Calculated properties

Formula & Space group & expt. & Functional & Remark & Result \\
\hline
MgNiAl₂ & Cmcm, no. 63 & - & r²SCAN, quasi-harmonic to first order, at constant pressure, with the electrons' part, if any & - & Cp(300 K) from r2SCAN 92.4 J/(mol K) \\
Y₄Ni₃Si & Pmm2, no. 25 & - & r²SCAN & - & ΔE_hull 30 meV atom⁻¹; E_coh per atom 4.90 eV per atom; Fermi-level density of states 0.69 per eV per atom; band value of the electronic specific heat coefficient 13.04 mJ/(mol K²); ρ_calc 5.60 g/cc \\
NaH & Fm3̄m, no. 225 & linear thermal expansion coefficient 64 10⁻⁶/K (295 K, quoted from Handbook of Physical Quantities), heat capacity 36.39 J/(mol K) (298 K), standard entropy 40.02 J/(mol K) (298 K) & PET-OMAD-S (machine-learned potential) & doubtful & mean linear thermal expansivity at room temperature 45.25 ppm/K; Grüneisen parameter at room temperature 1.428; constant-pressure heat capacity at room temperature 36.64 J/(mol K); entropy at 298.15 K 39.32 J/(mol K) \\
Ru2GaAl & P4/mmm & - & GGA-PBEsol & - & min. optical phonon freq. at Γ (imag. as negative) 146.9 1/cm; mean linear thermal expansivity at room temperature 8.761 ppm/K; Grüneisen parameter at room temperature 2.031; constant-pressure heat capacity at room temperature 94.88 J/(mol K); entropy at 298.15 K 114.72 J/(mol K) \\
Ca₁₁Re₄O₂₄ & I4₁, no. 80 & - & r²SCAN & - & ΔE_hull 1 meV atom⁻¹; E_coh per atom 5.83 eV per atom; Fermi-level density of states 0.12 per eV per atom; band value of the electronic specific heat coefficient 11.3 mJ/(mol K²); ρ_calc 5.27 g/cc; DFT+SOC formation energy -2.720 eV per atom \\
Pd7AgGa2 & I4/mmm & - & r²SCAN & - & ΔE_hull 82 meV atom⁻¹; E_coh per atom 4.06 eV per atom; Fermi-level density of states 0.39 per eV per atom; band value of the electronic specific heat coefficient 9.2 mJ/(mol K²); ρ_calc 10.3 g/cc \\
Cu₆TaVS₈ & P4̄m2, no. 115 & - & r²SCAN & - & heat capacity at constant volume (50 K) 94 J/(mol K); heat capacity at constant volume (100 K) 203 J/(mol K); heat capacity at constant volume (200 K) 317 J/(mol K); heat capacity at constant volume (298 K) 357 J/(mol K); heat capacity at constant volume (600 K) 387 J/(mol K); heat capacity at constant volume (1000 K) 395 J/(mol K) \\
SrZn₂MoN₄ & Pmn2₁, no. 31 & - & PET-MAD, harmonic, at constant volume, on a structure that the potential relaxed and DFT didn't & - & harmonic heat capacity at 298 K by a learned potential 153.6 J/(mol K) \\
Ca₄PtAu₂ & R3̄m, no. 166 & - & r²SCAN & - & ΔE_hull 65 meV atom⁻¹; E_coh per atom 3.76 eV per atom; Fermi-level density of states 0.57 per eV per atom; band value of the electronic specific heat coefficient 9.45 mJ/(mol K²); ρ_calc 6.89 g/cc; DFT+SOC formation energy -0.773 eV per atom \\
Rb₂Sc₂Sb₂S & I4/mmm, no. 139 & - & r²SCAN+rVV10 & - & ΔE_hull 0.0 meV atom⁻¹; E_coh per atom 3.92 eV per atom; Fermi-level density of states 0.20 per eV per atom; band value of the electronic specific heat coefficient 3.29 mJ/(mol K²); ρ_calc 4.03 g/cc; DFT+SOC formation energy -1.239 eV per atom \\
LiNiTe2 & R-3m & - & PBEsol+DMFT & - & electronic specific-heat coefficient γ 8.948 mJ/(mol K²) \\
Ba4AgSn3O12 & Im-3m & - & r²SCAN & - & ΔE_hull 84 meV atom⁻¹; E_coh per atom 4.85 eV per atom; Fermi-level density of states 0.06 per eV per atom; band value of the electronic specific heat coefficient 2.8 mJ/(mol K²); ρ_calc 7.07 g/cc; DFT+SOC formation energy -2.105 eV per atom \\